Within PET-OMAD-S (machine-learned potential), CrB-type vanadium monoboride ((100) in-plane biaxial strain of +2.4%, no out-of-plane cell relaxation) is found to have a lowest optical phonon at the zone centre (negative if imaginary) of 263.3 cm⁻¹. Ba2GeSe4 (Ama2) was studied in r²SCAN+rVV10, where its volume equals 32.0 Å³ per atom. As measured, Ba2GeSe4 (P21/m) has a volume of 30.72 Å³/atom (diffraction). Within r²SCAN + SOC, hole transport in orthorhombic ZrGeTe<sub>3</sub>Se (Cmc2<sub>1</sub>) (remark: The undoped crystal's own electrons and holes change the coefficient by 10 μV/K or more up to 10¹⁸ per cm³ at 600 K and up to 10¹⁹ at 900 K, and the second set's often at heavier doping and lower temperature too. Those values hang on the gap, and on giving electrons and holes the same relaxation time. r2SCAN usually makes a gap too narrow. HSE06 gives these bands a gap of 0.84 eV) is found to have a highest power factor over relaxation time (300 K) of 3.1 ×10¹⁰ W/(m K² s), a highest power factor over relaxation time (600 K) of 10 ×10¹⁰ W/(m K² s) and a highest power factor over relaxation time (900 K) of 18 ×10¹⁰ W/(m K² s). BeCdSn2As4 (I-4) was studied in r²SCAN+rVV10+SOC, where its volume equals 24.8 Å³ per atom.